Crystal, Symmetry, Case, Theory, Remark, Result, experiment
a-Si24C31N28H17 (density 2.138 g/cm³), -, -, r2SCAN+rVV10, a learned potential made the glass; this method failed its lab check; its conductivities tend to be low, Allen-Feldman thermal conductivity (600 K) 1.08 W/(m K), -
chalcopyrite CuAlS2, "I-42d, #122", holes, HSE06 with spin–orbit coupling, -, Seebeck coefficient at 300 K (doping 1e+18 per cm³) 544 μV/K; Seebeck coefficient at 300 K (doping 1e+19 per cm³) 350 μV/K; Seebeck coefficient at 300 K (doping 1e+20 per cm³) 188 μV/K; Seebeck coefficient at 300 K (doping 1e+21 per cm³) 94 μV/K, -
MnFe3, I4/mmm, -, r2SCAN, -, mean Bader basin volume (Mn) 12.0 Å³; mean Bader basin volume (Fe) 12.8 Å³, -
C6H11NO3S, "C2, #5", -, r2SCAN+rVV10, -, energy above hull 159 meV/atom; cohesive energy 4.41 eV/atom; density 1.45 g/cm³, -
HfNb3Fe8, P3m1, "double counting: fixed, bands: pbesol, kelvin: 600", "PBEsol+DMFT at 600 K with a fixed double counting, paramagnetic", -, "paramagnet's gap by DMFT 0.0 eV; mass enhancement by DMFT 1.94; electronic heat capacity coefficient γ by DMFT, per formula unit 93.4 mJ/(mol K²); paramagnet's largest lasting local moment along one axis by DMFT 0.84 μB; largest instantaneous local moment along one axis by DMFT 2.01 μB", -
TlCuNpS3, "Cmcm, #63", -, r2SCAN, -, energy of formation -1.2 eV/atom, -
tetragonal FeSe, -, -, optB88-vdW, -, longitudinal speed of sound 3.00 km/s; transverse speed of sound 1.88 km/s; Debye temperature 216 K, "Debye temperature 223 K (in the orthorhombic phase below about 90 K, from the low-temperature heat capacity, on a single crystal)"
Hf4InB2P, P-6m2, on the lattice of Nb4InB2P, HSE06, -, density of states within about 0.2 eV of the Fermi level 0.368 states/eV per atom, -